Calculated properties

When triclinic C10H13CuN3O6 (P-1) is calculated with r2SCAN+rVV10, the formation energy relative to the convex hull is 239 meV per atom, the cohesive energy is 4.73 eV atom⁻¹ and the crystal density is 1.92 g/cm3.

When Ca2NiSi3 (Fmmm) is calculated with r²SCAN, the CIE L* is 71, the CIELAB a* (+ red, − green) is -1, the CIELAB b* is 6 and the colour coordinate C* (CIELAB) is 7.

We ran HSE on tetragonal BaSrFe4Se8 (P4/m) (remark: not the ground state; doubtful: it includes the strain energy of another functional's geometry) and found that its enthalpy of formation is -0.79 eV atom⁻¹.

We ran HSE06 + SOC on conduction-band electrons in melilite-type Sr2ZnGe2OS6 and found that its maximum S²σ/τ at 300 K for abs(S) ≥ 100 μV/K is 2.2 ×10¹⁰ W/(m K² s) and its maximum S²σ/τ at 600 K for abs(S) ≥ 100 μV/K is 11 ×10¹⁰ W/(m K² s).

We ran r2SCAN+rVV10 with HSE06 band edges on a rhombohedral Sr2NI(0001)/zircon-type ZrSiO4(100) heterostructure and found that its valence-band offset (Sr2NI minus ZrSiO4) is 2.87 eV and its conduction-band offset (Sr2NI minus ZrSiO4) is -0.816 eV.

As measured, Fe2B (tetragonal CuAl2-type, I4/mcm) at ambient pressure has an ordered moment of 1.9 μB (for Fe). We ran r2SCAN+rVV10 on tetragonal Fe2B (I4/mcm) (at a pressure of 16 GPa) and found that its DOS near EF (about ±0.2 eV) is 0.491 states/eV per atom, its electron spin polarization in an energy window around EF is -38.18 % and its largest on-site spin moment is 2.327 μB.

When a Cl dopant on an O site (ClO) in orthorhombic Sr3SiO (Pnma) is calculated with r2SCAN+rVV10 with HSE06 band edges (remark: further charges may be stable), the E(0/+) - E_VBM is 0.70 eV and the E_CBM - E(0/+) is 0.01 eV.

When trigonal CaNiIO6 (P312) is calculated with r²SCAN, the formation energy relative to the convex hull is 0.0 meV per atom, the cohesive energy is 4.09 eV atom⁻¹, the crystal density is 4.80 g/cm3 and the DFT+SOC formation energy is -1.299 eV atom⁻¹.

We ran AM05 on rhombohedral HgCd3S4 (R3m) and found that its CBM effective mass is 0.09 m0.

When jamesonite (Pb4FeSb6S14) is calculated with r2SCAN+rVV10, the bulk modulus is 37 GPa.

When monoclinic CsLiAs (C2/m) is calculated with r2SCAN+rVV10, the calculated minimum direct energy gap is 1.45 eV.

When tetragonal Cs3RbTe2 (P-4m2) is calculated with AK13, the CBM effective mass is 1.20 m0.

Experimentally, Dy2Mo2O7 (Fd-3m) has a band gap of 0.17 eV (single crystal, 10 K, optical conductivity). When cubic Dy2Mo2O7 (Fd-3m) (j: 0.1, double counting: following, bands: pbesol, kelvin: 600) is calculated with PBEsol+DMFT at 600 K with J = 0.1 eV, paramagnetic (remark: 4f levels left out; 4f moments left out), the paramagnetic DMFT band gap is 0.0 eV, the effective mass enhancement from dynamical mean-field theory is 1.84, the Sommerfeld coefficient γ per formula unit from DMFT is 51.2 mJ/(mol K²), the max. long-lived local moment mz (DMFT, PM phase) is 0.76 μB and the maximum root-mean-square z component of the instantaneous local moment in DMFT is 1.64 μB.

We ran HSE on a neutral Te-on-Se antisite (next to 3 Cd and 1 Hg) in Cd2HgSe2Te (Cm) (36-atom cell) and found that its mean radial shift ⟨Δr⟩ of the defect's first neighbours (negative if inward) is 0.128 angstrom and its largest host-atom relaxation distance is 0.144 angstrom.

When rhombohedral Li3PaPu3S8 (R-3m) is calculated with r2SCAN shifted to the HSE06 gap, the long-wavelength refractive index is 2.78, the clamped-ion dielectric permittivity ε(∞) is 7.74, the refractive index at 589 nm is 2.62, the Δn(λ → ∞) is 0.697, the optical birefringence at 589 nm is 0.368 and the absorption threshold for vertical transitions at α = 1 μm⁻¹ is 1.18 eV.

When cubic VMnFe4 (F-43m) (constrained to the VMoFe4 lattice) is calculated with PET-OMat-S (machine-learned potential), the VRH shear modulus G is 74.04 GPa, the E_Hill is 189.0 GPa, the single-crystal elastic constant C11 is 218.3 GPa, the single-crystal elastic constant C12 is 102.1 GPa, the single-crystal elastic constant C44 is 87.08 GPa and the ν (Hill average) is 0.276.

When cubic MgHfIr2 (Fm-3m) is calculated with r²SCAN, the average Mg Bader charge is 1.62 e, the average Hf Bader charge is 1.82 e and the average Ir Bader charge is -1.72 e.

We ran r²SCAN on tetragonal Ti12CoAl3 (P4/mmm) and found that its normalized volume derivative of the magnetic moment, (V/M)(dM/dV) is 6.39 and its incompressibility K is 115 GPa.

When MnPt6In (P4/mmm) is calculated with r²SCAN, the unscreened plasma energy of the conduction electrons is 5.33 eV, the smallest principal Drude plasma energy ħω_p is 5.18 eV, the localized surface plasmon resonance quality factor −ε1/ε2 at 633 nm is 0.03, the solar absorptivity of the opaque material is 36 %, the luminous transmittance of a 10 nm thick film is 16 % and the energy width ΔE of the hyperbolic window is 0.00 eV.

When tetragonal La2MnPt3Ge4 (P-4m2) is calculated with r²SCAN (remark: metallic, and in good metals electrons carry most of the heat), the B/G ratio is 2.68, the P-wave velocity VP is 4.22 km/s, the transverse acoustic velocity is 2.10 km/s, the average sound velocity is 2.36 km/s, the Debye temp. is 261 K and the theoretical minimum κL is 0.65 W/m·K.

When orthorhombic MoCo2Rh (Ama2) is calculated with r²SCAN, the enthalpy of formation is 0.00 eV atom⁻¹.

When a (10-11) slab of rhombohedral Eu2PI (R-3m) (terminated by half a plane of I, with Eu beneath) is calculated with r2SCAN+rVV10, the magnetization integrated within the sphere around each topmost Eu atom is 6.84 μB.

When monoclinic MgZn3O4 (Cm) is calculated with r²SCAN, the temperature coefficient of the conduction band edge at 300 K (fixed lattice) is -0.19 meV/K, the ZPR_c at fixed lattice constants is -102 meV and the CBM renormalization at 300 K without thermal expansion is -135 meV.

When Zr3Mn8Zn (P3m1) is calculated with r²SCAN, the enthalpy of formation is -0.09 eV atom⁻¹.

When thortveitite (Sc2Si2O7) ((001)-plane biaxial strain: -1.2%) is calculated with optB88-vdW, the calculated band gap is 4.42 eV.

We ran r2SCAN shifted to the HSE06 gap on tetragonal Rb3Np2O5F2 (I4/mmm) and found that its calculated excess of the optical onset over the energy gap is 0.10 eV, its absorption threshold for vertical transitions at α = 10 μm⁻¹ is 2.79 eV, its α at 589 nm (direct transitions only) is 0.00 per μm and its photovoltaic efficiency limit of a 0.5 μm film from direct optical transitions is 8.0 %.

We ran r2SCAN+rVV10 with HSE06 band edges on a S dopant on a F site (SF) in monoclinic ZrSnF6 (P2/c) (at (x, y, z) = (0.24, 0.31, 0.42), Wyckoff 4g) (remark: further charges may be stable) and found that its E(+/3+) - E_VBM is 1.40 eV, its E_CBM - E(+/3+) is 3.63 eV, its E(0/+) - E_VBM is 1.66 eV, its E_CBM - E(0/+) is 3.37 eV, its E(−/0) - E_VBM is 1.94 eV and its E_CBM - E(−/0) is 3.09 eV.

When monoclinic Ti2Ta2Nb3 (C2/m) is calculated with r²SCAN, the unscreened plasma energy of the conduction electrons is 5.11 eV, the smallest principal Drude plasma energy ħω_p is 4.35 eV, the first (lowest) plasmon energy is 20.16 eV, the localized surface plasmon resonance quality factor −ε1/ε2 at 633 nm is 0.53, the solar absorptivity of the opaque material is 32 % and the luminous transmittance of a 10 nm thick film is 30 %.

We ran r²SCAN on Zr2Co2Ni (C2/c) and found that its zz component of the Zr electric-field-gradient tensor in its principal axis system is 3.51 ×10²¹ V/m², its zirconium electric field gradient (EFG) asymmetry parameter is 0.57, its Zr NQCC (absolute value) is 15.0 MHz, its frequency of the uppermost Zr NQR line is 4.25 MHz, its zz component of the Co electric-field-gradient tensor in its principal axis system is -1.78 ×10²¹ V/m² and its cobalt electric field gradient (EFG) asymmetry parameter is 0.48.

When orthorhombic BaSr5Ag6 (Cmmm) is calculated with r²SCAN, the imaginary part of the dielectric constant due to interband transitions at 0.5 eV is 20, the imaginary part of the dielectric constant due to interband transitions at 0.75 eV is 5.7, the imaginary part of the dielectric constant due to interband transitions at 1 eV is 3.9, the imaginary part of the dielectric constant due to interband transitions at 1.25 eV is 3.4, the imaginary part of the dielectric constant due to interband transitions at 1.5 eV is 3.3 and the imaginary part of the dielectric constant due to interband transitions at 2 eV is 7.9.

When Co2PdGa3 (P4/mmm) is calculated with r²SCAN, the number of electrons in occupied 4p states per Ga atom is 2.3 and the Ga 4p-band center vs. EF (occupied states) is -4.56 eV.

As measured, HgSe (F-43m) has a volume of 28.15 Å³/atom (diffraction). When zinc-blende HgSe (F-43m) is calculated with MACE-MPA-0+D3(BJ) (machine-learned potential), the atomic volume is 29.7 Å³ per atom.